Simulation summary

We ran r2SCAN+rVV10 on Ag₂SiSe₃ (Cmc2₁) and found that its formation energy is -0.29 eV/atom. When C₆H₁₂MnN₈O₂ (C2/c) is calculated with r2SCAN+rVV10, the formation energy is -0.20 eV/atom. We ran r2SCAN+rVV10 on La₂Pt₂Te (P4/mbm) and found that its formation energy is -1.34 eV/atom. When Mg₂AlSi (P2₁/m) is calculated with r²SCAN, the formation energy is -0.01 eV/atom. When CsTl₂BrF₂ (P2₁/m) is calculated with r2SCAN+rVV10, the formation energy is -1.91 eV/atom. We ran r²SCAN on Nb₂OF₄ (Im3̄m) and found that its formation energy is -2.77 eV/atom. When MoAgNi₂ (Pmm2) is calculated with MACE-MPA-0 (machine-learned potential), the formation energy is 0.24 eV/atom. When ScIn₂BN₄ (C2/m) is calculated with r²SCAN, the formation energy is 0.01 eV/atom. We ran PET-OMat-S (machine-learned potential) on Hf₂MnAu₉ (P4/mmm) and found that its formation energy is -0.18 eV/atom. We ran rVV10 on Cu2SnBr6 (R-3) and found that its formation energy is -0.73 eV/atom. We ran r²SCAN on KHgSe (C2/m) and found that its formation energy is -0.80 eV/atom. We ran r²SCAN on Mg₃Ta₂N₅ (C2/m) and found that its formation energy is -1.30 eV/atom. We ran rSCAN on BaLaZn₂Sb₂ (P3̄m1) (remark: doubtful: it includes the strain energy of another functional's geometry) and found that its formation energy is -0.81 eV/atom. In the lab, GaCl3 (C2/m) shows a formation enthalpy of -525 kJ/mol (298 K, thermochemical tables). When gallium(III) chloride (C2/m) (on the r2SCAN+rVV10 structure) is calculated with RPA, the formation energy is -1.30 eV/atom. When BaSrCd₂Bi₂H₂ (P2₁/m) (2 + 2 superlattice) is calculated with r²SCAN, the formation energy is -0.60 eV/atom. We ran r²SCAN on Ta₂CO (P3̄m1) and found that its formation energy is -0.96 eV/atom. When VS2 (P63mc) is calculated with HSE06+D3(BJ) (remark: doubtful: it includes the strain energy of another functional's geometry), the formation energy is -1.00 eV/atom. We ran HSE on Cs₃OI (Pm3̄m) and found that its formation energy is -1.25 eV/atom. We ran r²SCAN on Ti₂Fe₂RuIrAl₂ (P4̄m2) and found that its formation energy is -0.66 eV/atom. We ran r2SCAN+U+rVV10 on RbTlCuCl₅ (C2/c) and found that its formation energy is -1.19 eV/atom. When V₂Mo₃Cr₂ (C2/m) is calculated with r²SCAN, the formation energy is 0.00 eV/atom. When Au5Bi2Sb2 (C2/m) is calculated with r2SCAN+rVV10, the formation energy is 0.07 eV/atom. We ran r²SCAN on VFeCoRh (I4̄m2) and found that its formation energy is -0.17 eV/atom. We ran r2SCAN+rVV10 on ScRh2Ga4 (R-3m) and found that its formation energy is -0.71 eV/atom. When La2Mg3Co2 (C2/m) is calculated with r²SCAN, the formation energy is 0.00 eV/atom. When Cs₂InI₅ (P4/mmm) is calculated with r2SCAN+SOC, the formation energy is -1.37 eV/atom. We ran HSE on MoRu₂ (P6̄m2) and found that its formation energy is 0.08 eV/atom. When LiBa₂RuO₆ (Fm3̄m) is calculated with WC, the formation energy is -1.97 eV/atom. When TlIn₂H₃F₆ (C2/m) is calculated with GGA-PBEsol, the formation energy is -1.64 eV/atom. When CaY₂Te₄ (Imma) is calculated with r2SCAN+rVV10, the formation energy is -1.74 eV/atom. When Zn₂Al₃GaSe₄S₄ (P222) is calculated with SevenNet-l3i5 (machine-learned potential), the formation energy is -0.87 eV/atom. When LuIrF₆ (R3̄) is calculated with BLYP, the formation energy is -2.86 eV/atom.